tetragonal HgCuAuSiS4 (I-4)
functional: HISS+SOC
calculated smallest direct gap: 1.707 eV

ZnSnHg4S2Se4 (Cm)
functional: HSE06
calculated smallest direct gap: 1.346 eV

hexagonal Ga2CuAgO4 (P-6m2), at 3 GPa
functional: HSE06
calculated smallest direct gap: 3.188 eV

SrCaNI (P-3m1)
functional: mTASK
calculated smallest direct gap: 3.566 eV

BaO2 (Cmcm)
functional: DD-r2SCANH
calculated smallest direct gap: 5.990 eV

monoclinic Al4InBN6 (Cm)
functional: MN15
calculated smallest direct gap: 5.498 eV
median energy of the optical transitions: 11.70 eV

monoclinic Hg2Pb3Se3Te2 (Cm), on the lattice of Cd3Hg2Se3Te2
functional: GW (G0W0@PBEsol)
calculated smallest direct gap: 1.274 eV

trigonal ordered WSe1.5Te0.5 (P3m1), -1.5% biaxial strain in the (0001) plane
functional: HLE16
calculated smallest direct gap: 1.001 eV

zinc-blende ZnSe (F-43m), +3% uniaxial strain along [001], other dimensions held
functional: r2SCAN
calculated smallest direct gap: 1.700 eV
experiment: unstrained ZnSe (F-43m): band gap 2.82 eV

rhombohedral ordered Mg0.25Hg0.75S (R3m)
functional: HSE06
calculated smallest direct gap: 0.971 eV

X2 phase Y2SiO5, +1.5% biaxial strain in the (010) plane
functional: CAM-B3LYP
calculated smallest direct gap: 9.589 eV
experiment: unstrained Y2SiO5 (C2/c): optical gap 6.69 eV (8 K)

trigonal BiCdBaH (P3m1), on the lattice of BaMgBiH
functional: DD-RSH-CAM
calculated smallest direct gap: 0.984 eV

Ga8As7Sb (P-4m2)
functional: TASK
calculated smallest direct gap: 1.304 eV

tetragonal Hg3BeS4 (I-42m), +0.5% biaxial strain in the (001) plane
functional: GW (G0W0@r2SCAN)
calculated smallest direct gap: 1.312 eV

SrPbSCl2 (P2/m)
functional: SOGGA11-X
calculated smallest direct gap: 4.525 eV

monoclinic C5FeS5 (C2/c)
functional: HSE06
calculated smallest direct gap: 2.914 eV
hole mass (harmonic mean over directions): 2.006 m_e